Computed values

We ran r²SCAN+SOC on Li2Si (space group R-3m, No. 166) (remark: The undoped crystal's own electrons and holes change the coefficient by 10 μV/K or more up to 10²¹ per cm³ at 300 K, up to 10²¹ at 600 K and up to 10²¹ at 900 K, and the second set's often at heavier doping and lower temperature too. Those values, of which some even have their sign reversed, hang on the overlap, and on giving electrons and holes the same relaxation time. r2SCAN can close a real gap. HSE06 gives these bands no gap) and found that its intrinsic thermopower at 300 K is -3 μV/K, its intrinsic thermopower at 600 K is -5 μV/K and its intrinsic thermopower at 900 K is -8 μV/K.
When Li2O10Si3V3 (space group C2/c, No. 15) is calculated with r²SCAN+U, the E_hull is 47 meV/atom and the ρ is 3.50 g/cm³.
When a neutral oxygen vacancy defect in Ba2O4V (space group P21/c, No. 14) (Wyckoff 4e, x = 0.29, y = 0.51, z = 0.08, oxygen-rich growth conditions) is calculated with r²SCAN+U, the ΔE_f is 5.70 eV.
We ran r²SCAN+rVV10 on C8H20NiO4P2S4 (space group P21/c, No. 14) and found that its effective hole mass parallel to b is 16 m_e and its m_h* (∥ c) is 21 m_e.
We ran DFT (r2SCAN) on Ag3Ga2Mg3 (space group P-62m, No. 189) and found that its single-crystal elastic constant C11 is 123 GPa, its single-crystal elastic constant C12 is 49.0 GPa, its single-crystal elastic constant C13 is 47.9 GPa, its single-crystal elastic constant C33 is 78.7 GPa and its single-crystal elastic constant C44 is 34.1 GPa.
When Cd2HgMgS4 (space group P3m1, No. 156) is calculated with r²SCAN-L, the volume per atom is 25.0 Å³ per atom.
We ran r²SCAN+U+rVV10 on CuF12Pt2 (space group P-1, No. 2) and found that its plasma frequency ω_p is 0.61 eV, its r.m.s. Fermi speed is 0.62 ×10⁵ m/s, its λ × ρ_0 is 88.7 ×10⁻¹⁶ Ω m², its ω_p,min is 0.47 eV, its maximum Drude plasma frequency is 0.73 eV and its electrical resistivity times electron mean free path (ρ·λ) for transport along the best axis is 64.4 ×10⁻¹⁶ Ω m².
When CaS (Fm-3m) is measured, the volume is 23.03 Å³/atom (diffraction). When CaS (space group P63/mmc, No. 194) is calculated with DFT (r2SCAN), the volume per atom is 23.3 Å³ per atom.
When Zr2Mn3Fe (space group C2) is calculated with DFT (r2SCAN), the average Bader charge of Zr is 1.21 e, the average Bader charge of Mn is -0.51 e and the average Bader charge of Fe is -0.88 e.
When Rh2Sr2Zn3 (space group C2/m, No. 12) is calculated with DFT (r2SCAN), the average Bader volume per Sr atom is 20.2 Å³, the average Bader volume per Rh atom is 24.9 Å³ and the average Bader volume per Zn atom is 19.1 Å³.
We ran DFT (r2SCAN) on Sr4Zn2AlSi5 (space group P-6m2) and found that its Sr-4d N(E_F) per eV per Sr atom is 0.40, its Zn-3d N(E_F) per eV per Zn atom is 0.013, its Al-3p N(E_F) per eV per Al atom is 0.27 and its Si-3p N(E_F) per eV per Si atom is 0.30.
We ran hybrid DFT (HSE06) on CdInSbTe (space group R3m, No. 160) and found that its calculated band-gap energy is 0.82 eV.
When Ca3MgN2 (space group C2/m, No. 12) is calculated with r²SCAN+rVV10, the interband part of Im ε(ω) at a photon energy of 3 eV is 5.1 and the interband part of Im ε(ω) at a photon energy of 5 eV is 3.5.
When PdNi4Cu4In3 (space group P3m1) (at 3 GPa) is calculated with r²SCAN+rVV10, the D(E) averaged from about 0.4 eV below to about 0.4 eV above E_F is 0.493 states/eV per atom.
When Cl3MnTl (space group Pnma, No. 62) is calculated with r²SCAN+U+rVV10, the vibrational free energy at 50 K is 23 meV/atom, the vibrational free energy at 100 K is 17 meV/atom, the vibrational free energy at 200 K is -10 meV/atom, the vibrational free energy at 298 K is -47 meV/atom, the vibrational free energy at 600 K is -206 meV/atom and the vibrational free energy at 1000 K is -476 meV/atom.
We ran DFT (r2SCAN) on La8N3O5 (space group R-3m, No. 166) and found that its shear elastic modulus is 68.4 GPa, its tensile modulus is 175 GPa, its Poisson's ratio ν is 0.28, its ρ is 7.28 g/cm³, its K is 132 GPa and its elastic anisotropy index Aᵁ is 0.18.
We ran hybrid DFT (HSE06) on BiScO4 (space group Cmmm) and found that its calculated E_g (direct) is 1.73 eV.
We ran hybrid DFT (HSE06) on La6CoCl10 (space group P-1) and found that its calculated band-gap energy is 0.90 eV.
When CdK6O4 (space group P63mc, No. 186) is calculated with DFT (r2SCAN), the volume per atom is 19.5 Å³ per atom.
When BeCN2 (space group I-4m2, No. 119) (5 GPa) is calculated with TPSS, the calculated direct band gap is 4.128 eV.
When Pb7S6Se2Sn (space group C2/m, No. 12) ((100) plane strained biaxially by -1%) is calculated with hybrid DFT (HSE06), the calculated band-gap energy is 0.51 eV.
We ran r²SCAN+rVV10 on Ni2PdSe6 (space group C2/m) and found that its single-layer electron affinity is 4.97 eV, its single-layer thickness (outermost atoms, center to center) is 2.67 Å, its interlayer spacing in the crystal is 4.95 Å and its min. interlayer contact length is 3.08 Å.
When SrPbMnCl6 (space group P-31c) is calculated with r²SCAN+U+rVV10, the absolute value of the nuclear quadrupole coupling constant of chlorine is 14.8 MHz and the highest nuclear quadrupole resonance frequency of chlorine is 8.08 MHz.
We ran DFT (r2SCAN) on La5Si3Zn (space group P-62m, No. 189) and found that its Zn-site V_zz is -6.45 ×10²¹ V/m², its (V_xx − V_yy)/V_zz at the Zn site is 0.00, its absolute value of the nuclear quadrupole coupling constant of zinc is 19.0 MHz and its highest nuclear quadrupole resonance frequency of zinc is 5.71 MHz.